Formula & Symmetry & Case & Theory & Remark & Result & experiment \\
\hline
rutile-type zirconia & P4₂/mnm, #136 & biaxially strained by +1% in the (001) plane & GGA-PBEsol & - & volume 12.9 Å³/atom & unstrained ZrO2 (P21/c): volume 11.70 Å³/atom (diffraction) \\
HP3-silicon disulfide & - & (110) surface & r²SCAN & - & surface energy σ 0.67 J/m² & - \\
GaPt₃La₄ & Pmm2, #25 & - & r²SCAN & - & real permittivity ε′ at 633 nm -0.77; imaginary permittivity ε″ at 633 nm 12 & - \\
Au5Ag & - & (10-10) film, about 9 Å thick ({11-20} on the underlying hexagonal axes), with Mg for the outermost Au & r²SCAN & doubtful & N(E) within ~0.2 eV of EF 0.344 states/eV per atom & - \\
GaAgMg₆ & I4/mmm, #139 & - & r²SCAN & - & R(450 nm) 88 %; R(550 nm) 88 %; R(633 nm) 87 %; R(650 nm) 87 % & - \\
PtYSi & Pnma, #62 & - & r²SCAN & - & Drude plasma energy ħΩ_p 4.03 eV; rms Fermi velocity ⟨v_F²⟩^(1/2) 5.36 ×10⁵ m/s; interconnect figure of merit ρλ 17.1 ×10⁻¹⁶ Ω m²; lowest Drude plasma frequency 3.32 eV; maximum plasma frequency 5.06 eV; product of bulk resistivity and mean free path (ρ0λ) along the optimal axis 10.7 ×10⁻¹⁶ Ω m² & - \\
Mo₂GaCsO₈ & P3̄m1, #164 & - & r²SCAN + SOC & - & valence-band spin splitting 0.00 meV; coefficient α of the SOC-induced valence-band spin splitting 0.00 eV Å; spin splitting ΔCB 0.00 meV; conduction-band spin-splitting constant α 0.00 eV Å & - \\
AuLa₂Ge₂ & C2/m, #12 & - & r²SCAN & - & net magnetic moment μ 0.00 μB/atom & - \\
laihunite (Fe₃Si₂O₈) & - & - & r²SCAN+U & - & mean Bader effective charge QB of Fe 1.83 e; mean Bader effective charge QB of Si 3.30 e; mean Bader effective charge QB of O -1.51 e & - \\
Ir₅VSc₂B₂ & P4/mbm, #127 & (100) surface, top layer Sc, then Ir and, on the other side, top layer B, then Ir & r²SCAN & - & mean specific surface energy 2.58 J/m²; mean tensile surface stress averaged over in-plane directions 3.1 N/m & - \\
Ag₃Ca₆Ge₅ & Cm, #8 & (001) surface, top layer Ca, then Ag and Ag & r²SCAN & - & work function Φ 3.26 eV & - \\
InAlAs₂(001) with a palladium overlayer & - & - & r²SCAN & - & interface energy -1.34 J/m² & - \\
Zr5Ga2Sn2 & Cmce & - & r²SCAN & - & NN Ga–Ga separation 2.63 Å; shortest Zr–Ga distance 2.76 Å; shortest Zr–Sn distance 2.94 Å & - \\
HfSrF₆ & P2₁/c, #14 & - & r²SCAN shifted to the HSE06 gap & - & n∞ 1.46; ion-clamped dielectric constant 2.13; n at 589 nm 1.47; long-wavelength refractive-index anisotropy 0.005; Δn at 589 nm 0.005; Abbe number Vd 95 & - \\
ZnO (zinc oxide) & P3m1, #156 & uniaxial [112̄0] strain of +2.4% & LDA & - & electron band mass 0.14 m_e & unstrained ZnO (wurtzite, P63mc): electron mass 0.27 m_e \\
Ir₁₂Sr₂Si₇ & P3̄, #147 & - & r²SCAN & - & Drude plasma energy ħΩ_p 2.45 eV; rms Fermi velocity ⟨v_F²⟩^(1/2) 3.10 ×10⁵ m/s; interconnect figure of merit ρλ 26.8 ×10⁻¹⁶ Ω m²; lowest Drude plasma frequency 1.81 eV; maximum plasma frequency 3.37 eV; product of bulk resistivity and mean free path (ρ0λ) along the optimal axis 14.4 ×10⁻¹⁶ Ω m² & - \\